Simulation summary

At the r2SCAN+U level, Bi2MnF12 in P1 shows a mean combined spin moment of each Mn atom and the polarization it induces of 3 μB. At the r2SCAN + spin-orbit coupling level, LaTe3 in Cmcm (remark: The undoped crystal's own electrons and holes change the coefficient by 10 μV/K or more up to 10²¹ per cm³ at 300 K, up to 10²¹ at 600 K and up to 10²¹ at 900 K, and the second set's often at heavier doping and lower temperature too. Those values, of which some even have their sign reversed, hang on the overlap, and on giving electrons and holes the same relaxation time. r2SCAN can close a real gap. HSE06 gives these bands no gap) shows a Seebeck coefficient along a at zero doping and T = 300 K of -2 μV/K and a Seebeck tensor component S_bb at 900 K without doping of 83 μV/K. According to r2SCAN+rVV10, CS2 in Cmce has an effective mass of electrons of 1.40 m_e. According to DFT-r2SCAN, La3AgO5 in R3m has a net magnetization of 0.00 μB per atom. According to DFT-r2SCAN, trigonal Ca1 Mg5 P4 in P-3m1, no. 164 has a Ca c-axis RMS displacement at 298 K of 0.091 angstrom, a root-mean-square displacement of calcium perpendicular to the c axis at 298 K of 0.094 angstrom, a Mg c-axis RMS displacement at 298 K of 0.103 angstrom, a root-mean-square displacement of magnesium perpendicular to the c axis at 298 K of 0.104 angstrom, a P c-axis RMS displacement at 298 K of 0.087 angstrom and a root-mean-square displacement of phosphorus perpendicular to the c axis at 298 K of 0.087 angstrom. According to DFT-r2SCAN, K3Ca2NpO6 in C2/m has a N_v at room temperature of 1e+21 cm^-3, a splitting between the top valence band and the next same-spin band of 0.49 eV and a separation of the valence-band edges of the two spin channels of 2.13 eV. At the PBEsol+D3(BJ) level, monoclinic As4 B1 Cs6 Ga1 in C2, no. 5 shows an average volume per atom of 37.7 Å³/atom. At the r2SCAN+rVV10 level, a random solid solution of Ge0.75Cd0.25Se in Pnma, no. 62 (remark: The cell didn't keep the structure that is given, since its atoms moved up to 2.6 Å from their sites and it was strained by 11%, so its values are those of a distorted form) shows a mean bond length d_av(Ge–Se) of 2.56 angstrom and a mean bond length d_av(Cd–Se) of 2.84 angstrom. According to WC, NpSe2 in P4/nmm has a net magnetization of 1.27 μB per atom. According to r2SCAN with HSE06 band edges, a vacancy on the O sublattice in cubic O8 Sr6 Zr1 in Fm-3m, no. 225 (site 24e at 0.21 0 0, in the growth that favours it most) (remark: further charges may be stable) has a defect formation energy ΔH_D,q (q = +2, E_F = E_V) of -6.06 eV, a defect formation energy ΔH_D,q (q = +1, E_F = E_V) of -3.33 eV and a defect formation energy ΔH_D,q (q = 0, E_F = E_V) of 0.85 eV. According to r2SCAN+rVV10, tetragonal Ag3 Sb1 in I4/mmm, no. 139 has a volumetric mass density of 9.68 g cm⁻³, an atomization energy per atom of 3.02 eV atom⁻¹ and a N(E_F) of 0.33 per eV per atom. Experimentally, Ag3 Sb1 (dyscrasite) has a density of 9.75 g/cm³ (calculated from measured cell, X-ray cell). At the r2SCAN with HSE06 band edges level, antisite S on the Zn sublattice in orthorhombic ordered Cd0.5Zn0.5S in Pna21, no. 33 (in the growth that favours it most) shows an E_form (E_F at midgap) of 2.16 eV. According to r2SCAN+rVV10 with HSE06 band edges, a Ni-for-Ag substitution in hexagonal Ag1 As1 Ba1 in P63/mmc, no. 194 has a PL FWHM (300 K, electron capture, initial charge 0) of 0.24 eV. According to PBE+D3, orthorhombic Gd1 Pt1 in Pnma, no. 62 has an E_form of -1.19 eV atom⁻¹. In experiments on it, the formation enthalpy is -218.6 kJ/mol (powder, direct synthesis calorimetry). According to DFT-r2SCAN, La3Al4Si2 in C2/m has an average QTAIM charge of La of 1.35 e and an average QTAIM charge of Si of -2.36 e. According to DFT-r2SCAN, the (100) surface of ZnVSF5 in P-1 (ending in half a plane of F over half a plane of F, half a plane of V, half a plane of F, F, half a plane of F and S) has a surface energy σ of 0.32 J/m^2. According to r2SCAN+rVV10 with HSE06 band edges, Sr on K's site in K2AuP in Cmcm (in the growth that favours it most) has a defect formation energy ΔH_D,q (q = +1, E_F = E_V) of -0.52 eV and a defect formation energy ΔH_D,q (q = 0, E_F = E_V) of 0.94 eV. According to r2SCAN+rVV10, Al(111)/1L Bi2Se3 has an energy per unit area to separate the interface into unrelaxed slabs of 0.506 J/m^2, a vertical distance between the monolayer and the surface of 2.83 angstrom, a WF of the contact of 4.14 eV and a change in vacuum level upon adsorption of the 2D material of 0.463 eV. At the r2SCAN+rVV10 level, F-43m InP(110) with an I-42d CuInSe2(110) overlayer shows a valence band offset ΔE_v (positive if lower in InP) of 0.54 eV. According to DFT-HSE06, LuPtP in P-6m2 has a calculated E_g of 0.00 eV. At the r2SCAN+U+rVV10 level, tetragonal Cl9 Cs1 Mn4 in I41/a, no. 88 shows an occupation n_5p per Cs atom of 6.0, a Cs 5p-band center vs. VBM (occupied states) of -6.54 eV, an occupation n_3d per Mn atom of 5.2, a Mn 3d-band center vs. VBM (occupied states) of -2.71 eV, an occupation n_3p per Cl atom of 5.6 and a Cl 3p-band center vs. VBM (occupied states) of -2.37 eV. At the DFT-HSE06 level, tetragonal Cu1 K4 Na1 O2 S1 in P4/mmm, no. 123 shows a calculated minimum vertical gap between the valence and conduction bands of 2.71 eV and a calculated fundamental gap including spin–orbit effects of 2.63 eV. At the DFT-r2SCAN level, the (001) surface of BaC8 in Fddd (ending in 8 C over Ba) shows an electron work function of 3.55 eV. According to PET-OMat-S+D3(BJ) (machine-learned potential), tetragonal ordered Sc0.4Ga0.2Al0.4N in I-4m2, no. 119 has an elastic constant C44 of 79.99 GPa, a Poisson's ratio ν_H in the Hill approximation of 0.314, a longitudinal wave speed c_L in a polycrystal of 8.252 km s⁻¹, a speed of sound (shear waves, polycrystal) of 4.298 km s⁻¹ and a Debye temperature (elastic) of 623.5 K.